At the r2SCAN with HSE06 band edges level, a Mn_Pt center in BaLa2PtO5 (P4/mbm) shows a 300 K emission peak width (FWHM) for capture of a CBM electron by the +1 charge state of 0.51 eV.
At the r²SCAN level, two-layer pseudowollastonite (CaSiO3) shows a shear modulus G of 51.3 GPa, an elastic modulus (E) of 129 GPa, a Poisson's ratio of 0.26, a crystallographic density Dx of 2.92 g cm⁻³, a bulk modulus B of 87.5 GPa and a universal anisotropy index A^U of 0.47. When CaSiO3 (C2/c) is measured, the density is 2.9 g/cm³ (pseudowollastonite) and the bulk modulus is 76 GPa (single crystal, single-crystal XRD in diamond anvil cell to 13.6 GPa).
According to r²SCAN, RhPdBi (P4/nmm) (remark: doubtful: the cell is unstable against strain in DFT) has a single-crystal elastic constant C11 of 166.0 GPa, a single-crystal elastic constant C12 of 97.71 GPa, a single-crystal elastic constant C13 of 100.8 GPa, a single-crystal elastic constant C33 of 210.4 GPa and a single-crystal elastic constant C44 of -21.24 GPa.
According to TASK, TiTa2Ir (P42/mmc) has a DOS near EF (about ±0.2 eV) of 0.640 states/eV per atom.